Formula	Symmetry	Case	experiment	Theory	Remark	Mean atomic volume [Å³ per atom]
Rb3Nb2AsSe11	Cc	-	volume = 29.12 Å³/atom (diffraction)	BLYP	it relaxed far from the starting structure	35.9
Pt2TlSn	Pmmn	-	-	DFT (r2SCAN)	-	21.0
MgZrIrIn	F-43m	-	-	DFT (PBEsol)	-	17.6
Al2 Ca1 Ni2	P4/nmm	-	-	DFT (r2SCAN)	-	16.7
In2 O2 Y5	Imma	-	-	DFT (r2SCAN)	-	23.7
zirconium nitride fluoride	P2₁/c	-	-	hybrid DFT (HSE06)	-	12.6
Sc6 Se3 Si2 Te1	C2/m	-	-	DFT (r2SCAN)	-	21.4
cubic barium fluoride	Fm-3m	-	volume = 19.86 Å³/atom (diffraction)	AM05	-	19.6
alpha-PbO2	Pbcn	-1.6% uniaxial strain along [100]	unstrained PbO2 (Pbcn): volume = 13.49 Å³/atom (diffraction)	BEEF-vdW	-	14.6
Au6 Mn1 Zn1	P6/mmm	-	-	DFT (r2SCAN)	-	17.8
C₁₀H₇FN₂O₂	P2₁	-	volume = 10.26 Å³/atom (293 K, diffraction)	r²SCAN+rVV10	-	9.6
zinc hexafluorostannate	R-3	-	volume = 13.55 Å³/atom (diffraction)	DFT (PBEsol)	-	13.7
Fe1 O2 Tl1	P2₁2₁2₁	-	-	r²SCAN+U	-	16.5
C4 Mo1 Ti6 W1	R3m	-	-	SOGGA	-	12.5
C1 Ge1 Si1	Ima2	P = 9 GPa	-	DFT (PBEsol)	-	12.5
Zn2FeSbO6	R3	-	-	r²SCAN+U	-	10.7